crystal & space group & case & measured & method & result \\
\hline
CaPdSn & Pnma & - & - & DFT-r2SCAN & solar absorption efficiency of a flat surface 42 %; quasi-static Q$_{LSPR}$ (−ε$_1$/ε$_2$) at 633 nm 0.18; power reflection coefficient at 633 nm 53 %; T$_{vis}$ (daylight, 10 nm thick film) 37 % \\
(HF)$_2$(NOF$_3$) & Pm & - & - & optB86b-vdW & total magnetic moment per atom 0.00 μB per atom \\
CsPdPtSe$_3$ & C2/m & - & - & r2SCAN+rVV10 & volume 27.7 Å^3/atom \\
YPtSi & P$\bar{6}$m2 & - & - & DFT-r2SCAN & ρ$_{calc}$ 8.66 g/cm³; energy relative to competing phases 44 meV/atom; cohesive energy per atom 6.07 eV per atom; density of states at the Fermi level 0.68 per eV per atom \\
InGa$_3$N$_3$As & Amm2 & - & - & GFN1-xTB (tight binding) & lowest zone-centre optic mode frequency (negative when imaginary) 50.56 cm-1 \\
NaZr$_2$CS$_2$ & P$\bar{3}$m1 & - & - & DFT-r2SCAN & formation energy per atom -1.55 eV per atom \\
NiSn(OH)$_6$ & R3 & - & - & r2SCAN+U+rVV10 & maximum local moment m$_{max}$ 1.72 μ_B; volume magnetization μ$_{0M}$ 0.00 T; magnetic energy difference ΔE = E$_{other}$ − E$_{FM}$ (lowest-energy other order) -1 meV per magnetic atom \\
BiInSb4Te9 & - & sheet, +0.8% biaxial strain in its plane & - & DFT-PBE & hole effective mass (harmonic mean over directions) 0.412 m_e \\
Cs$_2$ThCl$_6$ & Fm$\bar{3}$m & - & - & r2SCAN+rVV10 & wavenumber of the most intense Raman band in the region above 50 cm⁻¹ 124 cm-1; Raman efficiency of the most intense line above 50 cm⁻¹ 238.2 10⁻⁹ per cm and steradian; total Raman dS/dΩ (non-LO modes with ω > 50 cm⁻¹) 336.6 10⁻⁹ per cm and steradian; area of the strongest Raman peak normalized to the total area above 50 cm⁻¹ (LO phonons omitted) 71 %; ω$_{max}$(Γ) without LO-TO splitting 308 cm-1 \\
TiSnS$_3$ & P$\bar{3}$1m & - & - & r2SCAN+rVV10 & ρ$_{calc}$ 3.06 g/cm³; cohesive energy per atom 4.48 eV per atom; density of states at the Fermi level 0.094 per eV per atom \\
Na3As-type K$_3$As & P6$_3$/mmc & - & formation enthalpy = -186.2 kJ/mol (298 K) & DFT-PBE & formation energy per atom -0.33 eV per atom \\
NaLi2GaP2 & Pmc21 & - & - & DD-r2SCANH with spin-orbit coupling & theoretical E$_g$ 1.68 eV \\
RuNbN2 & P-3m1 & - & - & DFT-PBE & electronic DOS in a window of about ±0.2 eV centered on the Fermi energy 0.581 states/eV per atom \\
YPt$_2$Al$_2$ & I4/mmm & - & - & DFT-r2SCAN & ρ$_{calc}$ 9.60 g/cm³; energy relative to competing phases -2 meV/atom; cohesive energy per atom 5.75 eV per atom; density of states at the Fermi level 0.51 per eV per atom \\
AgTaO$_3$ & R$\bar{3}$c & - & AgTaO3 (perovskite type): density = 9.244 g/cm³ (X-ray cell volume) & r2SCAN+rVV10 & ρ$_{calc}$ 9.32 g/cm³; energy relative to competing phases -7 meV/atom; cohesive energy per atom 6.28 eV per atom \\
TiWAl$_6$ & P4/mmm & - & - & DFT-r2SCAN & elastic constant C$_{33}$ 288.2 GPa; elastic constant C$_{44}$ 113.5 GPa; Poisson's ratio from the Hill-averaged bulk and shear moduli 0.191; isotropic aggregate V$_P$ 7.177 km/s; isotropic aggregate V$_S$ 4.434 km/s; Debye temperature Θ$_D$ from the average sound velocity 588.4 K \\
K$_2$PdBr$_4$ & P4/mmm & - & density = 3.559 g/cm³ & r2SCAN+rVV10 & ρ$_{calc}$ 3.67 g/cm³; energy relative to competing phases -18 meV/atom; cohesive energy per atom 3.07 eV per atom \\
γ-TiAl & - & at p = 8 GPa & - & DFT-PBEsol & electronic DOS in a window of about ±0.2 eV centered on the Fermi energy 0.872 states/eV per atom; average Fermi velocity 3.800 10⁵ m/s; Drude ħω_p (rms average over x, y and z) 5.149 eV; intraband plasma frequency ω$_p$ (E ∥ ab) 5.318 eV; Drude plasma frequency for light polarized along c 4.793 eV; orientationally averaged ρλ figure of merit 8.197 10⁻¹⁶ Ω m² \\
Cs$_2$NaBiCl$_6$ & I4/m & - & - & r2SCAN+rVV10 & total magnetic moment per atom 0.00 μB per atom \\
Hf$_4$TlSn$_2$ & Cmmm & - & - & PET-OMat-S (machine-learned potential) & volume 22.4 Å^3/atom \\
CaZn$_2$Ge$_2$ & I4/mmm & - & - & DFT-r2SCAN & ρ$_{calc}$ 5.47 g/cm³; energy relative to competing phases 22 meV/atom; cohesive energy per atom 2.93 eV per atom; density of states at the Fermi level 0.21 per eV per atom \\
B2 RuAl & - & (001) biaxial strain, ε = -2% & - & DFT-r2SCAN & ab-plane ρ × λ 5.415 10⁻¹⁶ Ω m²; ρλ along the c-axis 5.617 10⁻¹⁶ Ω m²; E$_{strain}$ 12.67 meV/atom; average in-plane stress (tensile positive) -7.809 GPa \\
(HF)$_3$(NF$_3$) & R3 & - & - & rev-vdW-DF2 & ρ$_{calc}$ 1.77 g/cm³; energy relative to competing phases 48 meV/atom \\
VF$_3$ & C2/c & - & VF3 (R-3c): volume = 12.95 Å³/atom (diffraction) & DFT-r2SCAN & volume 14.5 Å^3/atom \\
MnAsO$_4$·H$_2$O & C2/c & - & - & r2SCAN+U+rVV10 & total magnetic moment per atom 0.00 μB per atom \\
TaPt$_2$Cu & I4/mmm & - & - & DFT-PBE & total magnetic moment per atom 0.00 μB per atom \\
K$_3$RuO$_4$ & P$\bar{1}$ & - & - & DFT-r2SCAN & formation energy per atom -1.48 eV per atom \\
KBi$_2$O$_4$ & R32 & - & - & r2SCAN+rVV10 & ρ$_{calc}$ 5.94 g/cm³; energy relative to competing phases 179 meV/atom; cohesive energy per atom 3.71 eV per atom \\
Ga$_4$TeSe$_2$S & P3m1 & (0001) biaxial strain, ε = -1.2% & - & PBE+D3(BJ) & lowest zone-centre optic mode frequency (negative when imaginary) 19.85 cm-1 \\
Sr$_5$Cu$_6$ThO$_{12}$ & C2/m & - & - & r2SCAN+rVV10 & volume 13.1 Å^3/atom \\
CsCuAu$_2$S$_2$ & C2/m & - & - & r2SCAN+rVV10 & volume 27.1 Å^3/atom \\
Tl$_2$OsCl$_3$Br$_3$ & Fmm2 & - & - & DFT-PBE & theoretical E$_g$ 0.00 eV \\